Computed values

Fddd Ag2SO4 (001)/P4/nmm LaOBr (001) heterointerface | r2SCAN+rVV10 with HSE06 band edges | E_v(film) - E_v(substrate) 0.70 eV | E_c(film) - E_c(substrate) -1.16 eV
orthorhombic NiPd14Ag in Amm2 | r2SCAN | magnetization 0.30 T | Fermi-level spin polarization -69 %
amorphous Sn74Zn17Ge9 oxide | r2SCAN+rVV10 (remark: a learned potential made the glass) | site-averaged Ge Born charge 3.71 e | site-averaged O Born charge -2.04 e | site-averaged Sn Born charge 4.08 e | site-averaged Zn Born charge 2.25 e
monoclinic Ba5Ru2O9(O2) in C2/c, (010) surface, Ba (out of Ba3Ru2) termination above O, 4 O, Ba2Ru2 (out of Ba3Ru2) and 2 O, from the bulk band edges | HSE06 | surface ionization potential (IP) 4.2 eV
CsNiCl3-type cesium cadmium bromide | r2SCAN+rVV10 | calculated band-gap energy 3.5 eV [experimental value: optical gap 4.1 eV (experimental value quoted from earlier work)]
SrTaF7 in P21/m, Li on Sr's site | r2SCAN with HSE06 band edges (remark: further charges may be stable) | N_unpaired (q = 0) 1 | N_unpaired (q = -1) 0.00
rhombohedral Mg2Mn3O8 in R-3m | r2SCAN+U | unsigned quadrupole coupling constant (QCC) of Mn 20.5 MHz | highest Mn NQR frequency 5.79 MHz
Ag2HgSnSe4 in Pmn21, Sr on Ag's site | r2SCAN+rVV10 with HSE06 band edges | charge-state transition level (+/0) referenced to the VBM 0.43 eV | charge-state transition level (+/0) under the CBM 0.01 eV